Computed values

Compound & Symmetry & Functional & Bulk modulus [GPa] & experiment \\
\hline
Sr$_{5}$AgZn$_{4}$ & P4/mmm & r2SCAN & 29 & - \\
Mg2Ga3 & R-3m & PET-OMat-S (machine-learned potential) & 39 & - \\
SrCuSF & P4/nmm & r2SCAN & 74 & - \\
La3YTi4O14 & R-3m & r2SCAN & 192 & - \\
CuRuCo$_{4}$Ni$_{4}$ & P2/m & MACE-MPA-0 (machine-learned potential) & 202 & - \\
mullite-type Bi$_{2}$Ga$_{4}$O$_{9}$ & - & B3LYP & 95 & bulk modulus 102 GPa (synchrotron powder XRD in diamond anvil cell) \\
CuZn$_{2}$(PO$_{4}$)$_{2}$ & P$\bar{1}$ & r2SCAN & 97 & - \\
HfNiPdGa & F-43m & r2SCAN & 170 & - \\
Rh$_{6}$In$_{2}$C & P4/mmm & r2SCAN & 217 & - \\
Al4P3Bi & I-42m & SOGGA11 & 76 & - \\
Na$_{6}$Zn(SO$_{4}$)$_{4}$·2H$_{2}$O & P$\bar{1}$ & r2SCAN & 44 & - \\
CuAgGa & C2/m & r2SCAN & 107 & - \\